Formula & Space group & Case & experiment & Functional & Remark & V/N [Å^3/atom] \\
\hline
Sc$_2$Fe$_3$Rh & P6$_3$/mmc & - & - & r2SCAN meta-GGA & - & 15.2 \\
Cd4MgHgSe4Te2 & Pmm2 & at 1.5 GPa & - & optB88-vdW & - & 30.9 \\
Sr$_2$ZrN$_2$ & P-3m1 & - & - & r2SCAN+rVV10 & - & 19.5 \\
Re$_7$B$_3$ & P6$_3$mc & - & - & r2SCAN meta-GGA & - & 11.9 \\
CsAg$_3$ZrTe$_4$ & P2$_1$/m & - & - & r2SCAN+rVV10 & - & 33.1 \\
Zr$_5$Ru$_4$Ag & P4/mmm & - & - & r2SCAN meta-GGA & - & 17.9 \\
PbVF6 & R-3 & - & - & PET-OMat-S (machine-learned potential) & - & 19.1 \\
PtPd$_4$AgAu$_3$ & Imm2 & - & - & EAM (force field) & - & 15.7 \\
Ba2YRuO6 & Fm-3m & - & volume 14.50 Å³/atom (diffraction) & r2SCAN meta-GGA & - & 14.6 \\
Bi4O5S & P-1 & - & - & r2SCAN+rVV10 & - & 17.6 \\
Rb$_2$VTeSe$_2$ & C2/m & - & - & r2SCAN+rVV10 & - & 35.1 \\
Sc$_5$HfN$_6$ & C2/m & - & - & r2SCAN meta-GGA & - & 11.4 \\
CaSc$_2$O$_4$ (calcium scandium oxide) & Pnma & - & volume 12.20 Å³/atom (diffraction) & r2SCAN meta-GGA & - & 11.7 \\
Sr$_2$RhZn$_2$ & C2/m & - & - & r2SCAN meta-GGA & - & 25.6 \\
Ba$_2$SrCu$_3$As$_3$ & R32 & uniaxial strain ∥ [11-20]: +0.5% & - & r2SCAN meta-GGA & - & 24.2 \\
ZrTeClI & R3m & - & - & rVV10 & - & 30.9 \\
Nb$_2$MoIr$_3$Co$_6$ & Pmmm & - & - & DFT (PBEsol) & - & 12.6 \\
TiCrAl$_6$ & P4/mmm & - & - & r2SCAN meta-GGA & doubtful & 15.1 \\
HfRuIr$_6$ & P4/mmm & - & - & DFT (PBEsol) & - & 14.5 \\
V$_2$Ta$_3$ & R-3m & - & - & r2SCAN+D3(BJ)-ATM & - & 16.1 \\
Nb$_5$Rh$_6$Au & Immm & - & - & r2SCAN meta-GGA & - & 15.6 \\
ZrPt7 & Fm-3m & -3% uniaxial strain along [111] & - & GFN1-xTB (tight binding) & - & 18.1 \\
1T-TaS2 & P-3m1 & - & TaS2 (Fmm2): volume 35.06 Å³/atom (diffraction) & rev-vdW-DF2 & - & 19.1 \\
Ge$_2$SiC & R-3m & at 2 GPa & - & rev-vdW-DF2 & - & 17.8 \\